DFT results

Formula & Space group & System & Method & Result & observed \\
\hline
tetragonal ordered In$_{0.5}$Al$_{0.5}$Sb & P$\bar{4}$m2 & - & DFT-PBEsol & lowest zone-center optical phonon frequency (negative if imaginary) 47.02 cm-1; average κ$_L$ at 300 K 13.27 W m⁻¹ K⁻¹; κ$_{lat}$ ⊥ c at 300 K 14.40 W m⁻¹ K⁻¹; κ$_L$,c(300 K) 11.01 W m⁻¹ K⁻¹; mean phonon thermal conductivity κ$_{ph}$ at 300 K, excluding phonon-isotope scattering 13.36 W m⁻¹ K⁻¹ & - \\
Ba4MnO5 & Pmmn & - & r2SCAN+U & calculated density 5.90 g/cm3; signed distance to the hull of all other phases (positive above) 26 meV/atom & - \\
Cu & Fm-3m & -2.25% biaxial strain in the (001) plane & DFT-r2SCAN & ρλ perpendicular to the c-axis 6.550 10⁻¹⁶ Ω m²; bulk resistivity × MFP, c direction 6.372 10⁻¹⁶ Ω m²; average in-plane stress (tensile positive) -4.476 GPa & - \\
10 um 3C-GaN with 2E15/cm3 doping & - & - & VASP (PBE) & voltage at breakdown 1030 V; base-10 logarithm of the tunnel current density at breakdown -6.22 A/cm²; electron drift speed at breakdown 1.30 10⁷ cm/s; impact ionization (II) threshold for holes 2.93 eV & - \\
monoclinic ordered Hf$_{0.25}$Ti$_{0.75}$O$_2$ & Cm & - & DFT-PBE & computed direct band gap 2.567 eV & - \\
monoclinic Tl$_2$ZnI$_4$ & P2$_1$ & - & r2SCAN+rVV10 & atomic volume 38.7 Å^3/atom & volume 38.66 Å³/atom (diffraction) \\
rhombohedral ThUO$_2$N$_2$ & R$\bar{3}$m & - & r2SCAN+rVV10 & ΔH$_f$ -2.81 eV/atom & - \\
IrSn2 & Fm-3m & - & PW91 & computed band gap E$_g$ 0.00 eV & band gap 0 eV (a metal, no gap) \\
monoclinic ordered MoSe$_{1.5}$Te$_{0.5}$ & Cm & nanosheet, 2L & DFT (LDA) & cleavage energy E$_{cl}$ 0.25 J/m² & - \\
tetragonal CaSi$_2$ (calcium disilicide) & I4/mmm & - & rev-vdW-DF2 & atomic volume 23.0 Å^3/atom & CaSi2 (P-3m1): volume 22.25 Å³/atom (diffraction) \\
Rb2PtS & Cmcm & - & DFT-HSE06 & atomic volume 30.3 Å^3/atom & - \\
orthorhombic Hf$_2$SiRuN$_4$ & Pmmm & - & PET-OMat-S (machine-learned potential) & ΔH$_f$ -0.83 eV/atom & - \\